SrCaLaBiO6 (space group Pc, monoclinic) by DFT-HSE06 => calculated least direct gap 4.33 eV, density 6.41 g/cm³, energy above competing phases -22 meV/atom
PmCuPBr (space group R-3m) by r²SCAN+rVV10 shifted to the HSE06 gap (remark: 4f levels left out) => calculated onset above band gap 0.55 eV, onset of direct absorption at 10 per μm 2.46 eV, direct absorption at 589 nm 8.2 per μm, efficiency of an ideal solar cell 0.5 μm thick by direct absorption 16.8 %
LiSmEu2O4 (space group Pnma, orthorhombic), temperature: 600 K by DFT-r2SCAN => lattice thermal conductivity within one 100 nm grain (a) 1.1 W/(m K), lattice thermal conductivity within one 100 nm grain (b) 2.0 W/(m K), lattice thermal conductivity within one 100 nm grain (c) 1.0 W/(m K)
SrRhAsF (space group P4/nmm, tetragonal) by DFT-r2SCAN => unscreened plasma energy of free electrons 3.32 eV, least unscreened plasma energy over polarisations 0.13 eV, lowest plasmon 14.03 eV, sunlight absorbed by an opaque piece 63 %, daylight through a 10 nm film 43 %, width of hyperbolic range 0.45 eV
CsMo3O8 (space group P-3m1, trigonal) by r²SCAN+U => calculated band gap 2.45 eV
C18H24N2O10S2 (space group P-1) by r²SCAN+rVV10 => electron density of states mass 5.2 m_e, effective density of conduction states at 300 K 3e+20 per cm³, distance to the next conduction band 0.84 eV, hole mass 11 m_e, hole density of states mass 7.5 m_e, effective density of valence states at 300 K 5.1e+20 per cm³
SrLaNaSSe2 (space group Cmcm, orthorhombic), lattice fixed to that of SrLaAgSSe2 by DFT-PBEsol (remark: without LO-TO splitting) => highest zone-center phonon 314 cm-1
V3Sb(PO4)6 (space group P1) by DFT-r2SCAN => elastic constant (C24) 5.6 GPa, elastic constant (C25) -5.8 GPa, elastic constant (C26) 3.9 GPa, elastic constant (C34) 0.8 GPa, elastic constant (C35) -4.4 GPa, elastic constant (C36) 0.8 GPa
Hf3GeO8 (space group Cmmm, orthorhombic) by DFT-PBEsol => volume 10.3 Å³/atom
ScPtSn (space group P-62c) by DFT-r2SCAN => electrons per atom (filled shells, Sc 3d) 1.8, band centre from the Fermi level (filled shells, Sc 3d) -2.36 eV, electrons per atom (filled shells, Pt 5d) 9.0, band centre from the Fermi level (filled shells, Pt 5d) -3.86 eV, electrons per atom (filled shells, Sn 5s) 1.4, band centre from the Fermi level (filled shells, Sn 5s) -8.17 eV
BaLaAuTeSe2 (space group Cmcm, orthorhombic), Sr_Au defect by DFT-HSE06 => transition level above valence band (+1/0) 1.73 eV, transition level below conduction band (+1/0) 0.04 eV
hexagonal GaN, Sc_Ga–Ga_i pair by DFT-HSE06 (remark: the host may rearrange around Sc_Ga–Ga_i(0); the host may rearrange around Sc_Ga–Ga_i(-1)) => metastable transition level above valence band (0/-1) 2.79 eV, metastable transition level below conduction band (0/-1) 0.41 eV
GaBi (space group P4/nmm, tetragonal) by r²SCAN+rVV10 (remark: metallic, and in good metals electrons carry most of the heat) => bulk over shear modulus 3.12, longitudinal sound speed 2.32 km/s, transverse sound speed 1.10 km/s, mean sound speed 1.24 km/s, Debye temperature 122 K, minimum lattice thermal conductivity 0.27 W/(m K)
Ru2AlSi (space group Fm-3m, cubic) by PET-OMat-S (machine-learned potential) => lowest optical phonon at the zone centre (negative if imaginary) 187.3 cm⁻¹
NaLiAu2F8 (space group C2/m, monoclinic), biaxial ε_∥ = +2.4%, (001) plane by PBE0 => lowest optical phonon at the zone centre (negative if imaginary) -106.8 cm⁻¹
BaSrRhH5 (space group Imm2, orthorhombic), ε_[100] = +1.2%, uniaxial by DFT-HSE06 => longest distance from Rh to its first shell of neighbours 1.806 Å, mean transverse strain -0.306 %
LaPdCu4 (space group F-43m) by DFT-r2SCAN => formation energy -0.26 eV/atom
NaNbO3 (phase Q) by DFT-r2SCAN => formation energy -2.74 eV/atom [lab value: NaNbO3 (Pbcm): formation enthalpy = -1315.9 kJ/mol (298 K)]
10H-SiC (space group P3m1, trigonal), ε_[0001] = +1%, uniaxial by DFT (LDA) => volume 10.3 Å³/atom [lab value: unstrained SiC (P3m1): volume = 10.34 Å³/atom (diffraction)]
Na2S (110) grown on ZrOS (110) by r²SCAN+rVV10 => work of separation 0.916 J/m², shortest distance across 2.33 Å, interface dipole -1.28 eV
RbLiNd2S4 (space group Cmcm, orthorhombic) by r²SCAN+rVV10 => electron mass (along a) 0.30 m_e, electron mass (along b) 0.76 m_e, electron mass (along c) 1.9 m_e
Rh2Pt3Bi2Sb4 (space group P-3m1) by r²SCAN+D3 => formation energy -0.36 eV/atom
CaLaCuGe3 (space group Fmmm, orthorhombic) by DFT-r2SCAN => unscreened plasma energy of free electrons 3.15 eV, least unscreened plasma energy over polarisations 2.14 eV, lowest plasmon 13.90 eV, sunlight absorbed by an opaque piece 52 %, daylight through a 10 nm film 25 %, width of hyperbolic range 0.00 eV
MnAsO4 (space group Pnc2, orthorhombic) by DFT-HSE06 => sizes of the largest moments within atomic spheres (Mn) 3.35 μB